We ran HSE06 on Li2Pb5Cl12 [C2/m, No. 12] and found that its calculated band gap is 3.86 eV.
We ran HISS on Zr2Ti2C3 [R-3m, No. 166] and found that its calculated band gap is 0.00 eV.
We ran vdW-DF-cx on LaAg2BiS4 [P2/m, No. 10] and found that its calculated band gap is 0.67 eV.
We ran HSE06 on TlInTeO6 [P42nm] and found that its calculated band gap is 1.61 eV.
When Ce3ZnAlS7 [P63, No. 173] is calculated with r2SCAN, the calculated band gap is 0.88 eV.
When MgMn2MoO6 [Pna21, No. 33] is calculated with r2SCAN+U, the calculated band gap is 0.94 eV.
When GaNbO4 [C2/m, No. 12] is calculated with DD-RSH-CAM with spin-orbit coupling, the calculated band gap is 6.49 eV.
We ran r2SCAN+rVV10 on Rb3AcO3 [Imma] and found that its calculated band gap is 1.09 eV.
When Cu3Zn2O5 [C2, No. 5] is calculated with r2SCAN, the calculated band gap is 0.20 eV.
When Pb7SBr12 [R-3, No. 148] is calculated with r2SCAN+rVV10, the calculated band gap is 2.49 eV.
When W3ZrS6Te2 [Imm2, No. 44] is calculated with HSE06+D3(BJ), the calculated band gap is 0.00 eV.
When ReB2-type MnB2 is calculated with r2SCAN, the calculated band gap is 0.00 eV. When MnB2 (P6/mmm) is measured, the band gap is 0 eV (a metal, no gap).
When Ti4RhCo(110) surface [P4/mmm, No. 123] (8.5 Å film) is calculated with r2SCAN, the calculated band gap is 0.00 eV.
We ran vdW-DF2 on CsCu5Se3(100) surface [Pmma, No. 51] (9.9 Å film) and found that its calculated band gap is 0.00 eV. Experimentally, bulk CsCu5Se3 (Pmma) has a band gap of 1.4 eV (optical absorption).
When MgV3O8 [P21/c, No. 14] is calculated with HSE06, the calculated band gap is 2.94 eV.
When Ag5Al4 [Immm, No. 71] (+2.4% biaxial strain in the (010) plane, other dimensions held) is calculated with PBEsol, the calculated band gap is 0.00 eV.
We ran DD-PBE0 on SiAsH [P3m1] and found that its calculated band gap is 2.71 eV.
When ScAgCdP2 [P3m1, No. 156] is calculated with PBEsol0, the calculated band gap is 1.65 eV.
When Be5STe4 [Imm2, No. 44] is calculated with HSE12s, the calculated band gap is 2.28 eV.
When Ca5TiSn4(BO3)10 [P-1, No. 2] is calculated with HSE06, the calculated band gap is 4.99 eV.
When IrCo5Ag2 [Amm2] (+1% uniaxial strain along [001], other dimensions held) is calculated with HISS, the calculated band gap is 0.00 eV.
We ran DD-RSH-CAM with spin-orbit coupling on CuBe2GaTe4 [I-4] and found that its calculated band gap is 1.56 eV.
When Ca2MgTcO6 [P21/c] is calculated with HSE06, the calculated band gap is 1.26 eV.
We ran r2SCAN+rVV10 on C2H10Br2N4OS2 [P2/c, No. 13] and found that its calculated band gap is 3.52 eV.